compound, space group, system, theory, result, lab value
Ni₉Ti₁₀Sb₁₀, P1, -, r2SCAN meta-GGA, calculated band gap with spin-orbit coupling 0.00 eV, -
Lu₆IO₁₂, R3̄, -, r2SCAN meta-GGA, calculated band gap with spin-orbit coupling 0.00 eV, -
YTaNbIr2, I-4m2, -, r2SCAN meta-GGA, calculated band gap with spin-orbit coupling 0.00 eV, -
Zr₈PoO₈Se₇, R3, -, r²SCANh, calculated band gap with spin-orbit coupling 2.29 eV; density 6.62 g/cm³; energy above competing phases 88 meV/atom, -
In3SnO6, R-3, -, HSE06 hybrid DFT, calculated band gap with spin-orbit coupling 0.00 eV, -
MoSSe, R3m, random solid solution, HSE06 hybrid DFT, calculated band gap with spin-orbit coupling 1.43 eV; calculated least direct gap 2.01 eV; calculated gap bowing -0.03 eV, "MoSSe (P3m1): band gap 1.96 eV (film, 1 layer, 13 K, scanning tunnelling spectroscopy)"
Ni2Pt9Ag, P4/mmm, -, r2SCAN meta-GGA, calculated band gap with spin-orbit coupling 0.00 eV, -
HfBiS₃, Pnma, -, HSE06 hybrid DFT, calculated band gap with spin-orbit coupling 0.00 eV, -